Calculated properties

As<sub>2</sub>O<sub>6</sub>Pb (P-31m, #162) was studied in PET-OMAD-S (machine-learned potential), where its softest optical mode frequency at q = 0 (negative if unstable) equals 80.80 cm-1, its average linear CTE at room temperature equals 7.713 ppm/°C, its macroscopic Grüneisen parameter at room temperature equals 1.077, its constant-pressure heat capacity at room temperature equals 165.96 J/(mol K) and its entropy (298.15 K) equals 178.47 J/(mol K). Within a learned potential, quasi-harmonic to first order, at constant pressure, on a structure that the potential relaxed and DFT didn't, Al<sub>3</sub>As<sub>2</sub>Ge<sub>5</sub>Si<sub>2</sub> (P-4m2, #115) is found to have a molar heat capacity C<sub>p</sub> at room temperature using a machine-learning force field of 265 J/(mol K). Within GGA-PBEsol, NaCl-type IK is found to have an average linear CTE at room temperature of 40.77 ppm/°C, a macroscopic Grüneisen parameter at room temperature of 1.575, a constant-pressure heat capacity at room temperature of 52.12 J/(mol K) and an entropy (298.15 K) of 106.78 J/(mol K). Experimentally, IK (Fm-3m) has a linear thermal expansion coefficient of 40.3 10⁻⁶/K (cubic), a Grüneisen parameter of 1.63 (298.15 K, thermodynamic), a heat capacity of 12.61 cal/(mol K) (298 K) and a standard entropy of 106.32 J/(mol K) (298.15 K). fcc H<sub>2</sub>V was studied in LDA, where its softest optical mode frequency at q = 0 (negative if unstable) equals 1237 cm-1, its average linear CTE at room temperature equals 4.516 ppm/°C, its macroscopic Grüneisen parameter at room temperature equals 1.087, its constant-pressure heat capacity at room temperature equals 26.751 J/(mol K) and its entropy (298.15 K) equals 26.316 J/(mol K). Al<sub>2</sub>GaN<sub>3</sub> (P3m1, #156) was studied in PET-OMAD-S (machine-learned potential), where its entropy (298.15 K) equals 75.96 J/(mol K). TaTe<sub>4</sub>Tl<sub>3</sub> (I-43m, #217) was studied in PBEsol, harmonic, where its ratio of upper to lower edge frequency of the lowest phonon band gap (PBEsol, 1 if no gap) equals 2.12, its zero-point vibrational energy calculated with PBEsol equals 13.8 meV per atom and its vibrational contribution to the entropy at T = 298 K from DFT-PBEsol equals 473.6 J/(mol K). Mg<sub>3</sub>PbSe<sub>4</sub> (Pm-3m, #221) was studied in PET-OMAD-S (machine-learned potential), where its average linear CTE at room temperature equals 23.98 ppm/°C, its macroscopic Grüneisen parameter at room temperature equals 2.218, its constant-pressure heat capacity at room temperature equals 202.00 J/(mol K) and its entropy (298.15 K) equals 321.28 J/(mol K). Within a learned potential, harmonic, on a structure that the potential relaxed and DFT didn't, Ba<sub>3</sub>CaNd<sub>8</sub>O<sub>20</sub>Pd<sub>4</sub> (I4, #79) (element: Ca) is found to have an edge ratio ν<sub>high</sub>/ν<sub>low</sub> of the lowest-lying vibrational band gap predicted by an ML potential (1 for a gapless spectrum) of 1.28, a zero-point energy from a machine-learned potential of 51.3 meV per atom, a harmonic lattice entropy at 298 K from ML force field phonons of 922 J/(mol K), an average vibrational frequency of Ca from a machine-learning potential of 150 cm-1 and an rms displacement of Ca along one axis at 298 K from a machine-learned potential of 0.115 Å. Within r²SCAN, quasi-harmonic to first order, at constant pressure, LiZnSb (F-43m) is found to have a r2SCAN isobaric heat capacity at room temperature of 71.4 J/(mol K). Within GGA-PBEsol, AlSb is found to have an average linear CTE at room temperature of 4.005 ppm/°C, a macroscopic Grüneisen parameter at room temperature of 0.499, a constant-pressure heat capacity at room temperature of 45.64 J/(mol K) and an entropy (298.15 K) of 66.36 J/(mol K). Experimentally, it has a linear thermal expansion coefficient of 4.2 10⁻⁶/K (sphalerite, 300 K), a Grüneisen parameter of 0.6 (high-temperature value, thermal expansion), a heat capacity of 11.07 cal/(mol K) (298 K) and a standard entropy of 64.9 J/(mol K) (cubic, 298 K). NaCl-type BiSc was studied in GGA-PBEsol, where its average linear CTE at room temperature equals 12.22 ppm/°C, its macroscopic Grüneisen parameter at room temperature equals 1.561, its constant-pressure heat capacity at room temperature equals 49.12 J/(mol K) and its entropy (298.15 K) equals 81.28 J/(mol K). Within r²SCAN, harmonic, at constant volume, AgInS2 (R-3m) (element: Ag) is found to have a C<sub>v</sub> (r2SCAN, harmonic, T = 298 K) of 94.8 J/(mol K).